{"formula": "LiInSi2O6", "sg": "C2/c", "xc": "DFT (r2SCAN)", "ε∞ (r2SCAN)": 2.91}
{"formula": "3R-copper aluminum dioxide", "xc": "DFT (r2SCAN)", "ε∞ (r2SCAN)": 5.26, "lab value": "electronic permittivity 3.6 (single crystal, along c, refractive index from interference fringes)"}